Ta3Al2C [P4132], Be substituting for Al, 1 in 8 by r2SCAN meta-GGA → cell length a 7.035 angstrom, average bond length at the dopant site (12 nearest neighbors) 2.827 angstrom, lattice volume change on a per-atom basis -1.020 %
GdFe₂ [Fd3̄m, no. 227] by DFT (PBEsol) → cell length a 7.117 angstrom [experimental value: a = 7.43 Å (MgCu2 type, powder, X-ray diffraction)]
bismuth oxide (Bi₂O₃) [P31c, no. 159], (0001) in-plane biaxial strain of -2.4% by DFT (PBEsol) → cell length a 7.497 angstrom, cell length c 6.039 angstrom, volumetric mass density 10.53 g/cm3, mean nearest-neighbor separation 2.162 angstrom, shortest Bi–neighbor distance in the first coordination shell 2.159 angstrom, longest Bi–neighbour distance in the first coordination sphere 2.493 angstrom [experimental value: unstrained Bi2O3 (α (bismite), P21/c): density = 9.37 g/cm³ (calculated from unit cell, X-ray density)]
In₂GaP₂Sb [Cm, no. 8] by r2SCAN meta-GGA → cell length a 13.99 angstrom, lattice constant b 4.197 angstrom, cell length c 5.975 angstrom
vacancy-ordered double perovskite cesium tellurium bromide [Fm3̄m, no. 225] by r²SCAN+D3 → cell length a 10.929 angstrom [experimental value: a = 10.919 Å (cubic)]
IrTe₆Br₃ [R3̄c, no. 167], uniaxially strained by -0.75% along [0001] by r²SCAN+rVV10 → cell length a 14.82 angstrom, cell length c 9.771 angstrom, volumetric mass density 6.416 g/cm3, mean nearest-neighbor separation 2.753 angstrom, shortest Ir–neighbor distance in the first coordination shell 2.678 angstrom, longest Ir–neighbour distance in the first coordination sphere 2.678 angstrom [experimental value: unstrained IrTe6Br3 (R-3c): a = 14.624, c = 9.848 Å (X-ray cell quoted from ICSD 423673)]
CaRu₂BSn₂ [P4/mmm, no. 123] by r2SCAN meta-GGA → cell length a 4.240 angstrom, cell length c 6.140 angstrom, volumetric mass density 7.377 g/cm3, mean nearest-neighbor separation 2.467 angstrom, avg. distance from Sn to its 5 NNs 2.717 angstrom
KCuH₂ [C2/m, no. 12] by DFT (PBEsol) → cell length a 11.05 angstrom, lattice constant b 4.617 angstrom, cell length c 5.607 angstrom
Zr₅Pb₃ [P6₃/mcm, no. 193] by r²SCANh → cell length a 8.607 angstrom, cell length c 5.852 angstrom [experimental value: a = 8.529, c = 5.852 Å (diffraction)]
MAX-phase niobium gallium carbide, Si_Ga, sublattice concentration 1/8 by r2SCAN meta-GGA → cell length a 3.143 angstrom, cell length c 13.45 angstrom, average bond length at the dopant site (12 nearest neighbors) 2.957 angstrom, lattice volume change on a per-atom basis -0.518 %
Co5Ge3 [Cmmm], +2.4% biaxial strain in the (010) plane by DFT (PBEsol) → cell length a 6.642 angstrom, lattice constant b 7.342 angstrom, cell length c 3.784 angstrom, volumetric mass density 9.224 g/cm3, mean nearest-neighbor separation 2.414 angstrom, shortest Co–neighbor distance in the first coordination shell 2.355 angstrom
InSiO₃ [P3̄1m, no. 162] by HSE06 hybrid DFT → cell length a 5.196 angstrom, cell length c 5.766 angstrom, volumetric mass density 4.702 g/cm3, mean nearest-neighbor separation 1.761 angstrom
Mg₃Pd₁₂Ag [P4/mmm, no. 123] by r2SCAN meta-GGA → cell length a 3.940 angstrom, cell length c 15.71 angstrom
GdNi [Cmcm, no. 63] by PBE0 → cell length a 3.741 angstrom, lattice constant b 10.217 angstrom, cell length c 4.310 angstrom [experimental value: a = 3.764, b = 10.329, c = 4.242 Å (diffraction, on the paper's own axes)]
Bi₂Te₃O₁₀ [C2/c, no. 15], (001) in-plane biaxial strain of -1.5% by r2SCAN meta-GGA → cell length a 16.02 angstrom, lattice constant b 7.710 angstrom, cell length c 8.257 angstrom, volumetric mass density 6.685 g/cm3, mean nearest-neighbor separation 1.908 angstrom, shortest Bi–neighbor distance in the first coordination shell 2.209 angstrom
HgCoC4N4Se4 [I-4], -0.8% biaxial strain in the (001) plane by HSE06 hybrid DFT → cell length a 11.24 angstrom, cell length c 5.427 angstrom, volumetric mass density 3.288 g/cm3, mean nearest-neighbor separation 1.507 angstrom, shortest C–neighbor distance in the first coordination shell 1.157 angstrom, longest C–neighbour distance in the first coordination sphere 1.157 angstrom [experimental value: unstrained HgCoC4N4Se4 (I-4): a = 11.281 Å (X-ray diffraction)]
BeI2 [I41/acd] by r²SCAN0 → cell length a 12.692 angstrom, cell length c 21.103 angstrom [experimental value: a = 12.19, c = 21.325 Å (diffraction)]
BaHfN2 [P4/nmm] by r2SCAN meta-GGA → cell length a 4.122 angstrom, cell length c 8.396 angstrom, volumetric mass density 8.003 g/cm3, mean nearest-neighbor separation 2.228 angstrom [experimental value: a = 4.128, c = 8.382 Å (powder, diffraction)]
cyclododecasulfur (sulfur), (001) in-plane biaxial strain of -3% by r²SCAN+D3(BJ) → cell length a 4.489 angstrom, lattice constant b 8.837 angstrom, cell length c 14.82 angstrom, volumetric mass density 2.174 g/cm3, mean nearest-neighbor separation 2.046 angstrom, shortest S–neighbor distance in the first coordination shell 2.044 angstrom [experimental value: S (Pnnm): a = 4.725, b = 9.104, c = 14.532 Å (diffraction, on the paper's own axes); unstrained S (cyclododecasulfur (S12), orthorhombic, Pnnm): density = 2.04 g/cm³ (single crystal)]
HfSnS₃Se [P1̄, no. 2], Cl_S (site 1 of 3), sublattice concentration 1/12 by r²SCAN+D3(BJ) → cell length a 3.685 angstrom, lattice constant b 6.397 angstrom, cell length c 12.60 angstrom, average bond length at the dopant site (3 nearest neighbors) 2.747 angstrom, lattice volume change on a per-atom basis 1.010 %
MnFeAl₂ [Fm3̄m, no. 225] by r2SCAN meta-GGA → cell length a 5.959 angstrom, volumetric mass density 5.173 g/cm3, mean nearest-neighbor separation 2.580 angstrom
Pt2Cu3Al4 [P2/m], Co substituting for Cu (next to 5 Al, 2 Cu and 3 Pt), 1 in 12 by r2SCAN meta-GGA → cell length a 5.057 angstrom, lattice constant b 4.058 angstrom, cell length c 6.813 angstrom, average bond length at the dopant site (10 nearest neighbors) 2.573 angstrom, lattice volume change on a per-atom basis -0.573 %
HfZrMo₄O₁₆ [C2, no. 5], at 5 GPa by r2SCAN meta-GGA → cell length a 11.51 angstrom, lattice constant b 7.602 angstrom, cell length c 7.344 angstrom, volumetric mass density 5.558 g/cm3, mean nearest-neighbor separation 1.822 angstrom, shortest Hf–neighbor distance in the first coordination shell 2.089 angstrom
IrPd2Ge4 [P-1], +1% uniaxial strain along [001] by r2SCAN meta-GGA → cell length a 3.270 angstrom, lattice constant b 6.414 angstrom, cell length c 6.387 angstrom, volumetric mass density 9.870 g/cm3, mean nearest-neighbor separation 2.511 angstrom, shortest Ge–neighbor distance in the first coordination shell 2.495 angstrom
Hg₂SbI₂ [P1̄, no. 2] by r²SCAN+D3(BJ) → cell length a 7.307 angstrom, lattice constant b 7.661 angstrom, cell length c 7.815 angstrom, volumetric mass density 7.142 g/cm3, mean nearest-neighbor separation 2.729 angstrom
AuBe5-type ZrNi5 [F-43m] by vdW-DF-cx → cell length a 6.623 angstrom [experimental value: a = 6.707 Å (AuBe5 type, powder)]
cubic indium oxide, Ti_In (site 1 of 2), sublattice concentration 1/16 by r2SCAN meta-GGA → cell length a 10.14 angstrom, average bond length at the dopant site (6 nearest neighbors) 2.003 angstrom, lattice volume change on a per-atom basis -0.538 %
ZrTiTe₄ [P2/m, no. 10], Mo_Zr, sublattice concentration 1/4 by rVV10 → cell length a 6.689 angstrom, lattice constant b 3.882 angstrom, cell length c 6.734 angstrom, average bond length at the dopant site (6 nearest neighbors) 2.836 angstrom, lattice volume change on a per-atom basis -1.871 %
GaAl4PSb4 [R3m], +2% biaxial strain in the (0001) plane by r2SCAN meta-GGA → cell length a 4.350 angstrom, cell length c 51.78 angstrom, volumetric mass density 4.085 g/cm3, mean nearest-neighbor separation 2.599 angstrom, shortest P–neighbor distance in the first coordination shell 2.378 angstrom, longest P–neighbour distance in the first coordination sphere 2.589 angstrom
Zr6MnAu [Fmmm] by r2SCAN meta-GGA → cell length a 6.572 angstrom, lattice constant b 6.575 angstrom, cell length c 15.27 angstrom, volumetric mass density 8.046 g/cm3, mean nearest-neighbor separation 2.931 angstrom
Mn₂FeMoO₆ [R3, no. 146] by r2SCAN meta-GGA (remark: doubtful: the run may have ended in a false, metastable or unconverged electronic or spin state) → cell length a 5.083 angstrom, cell length c 14.02 angstrom, volumetric mass density 5.679 g/cm3, mean nearest-neighbor separation 1.970 angstrom [experimental value: a = 5.25, c = 13.835 Å (295 K)]
Ta₂WMn [Pmma, no. 51] by r2SCAN meta-GGA → cell length a 4.465 angstrom, lattice constant b 3.143 angstrom, cell length c 8.870 angstrom, volumetric mass density 16.02 g/cm3, mean nearest-neighbor separation 2.660 angstrom, avg. distance from W to its 14 NNs 2.933 angstrom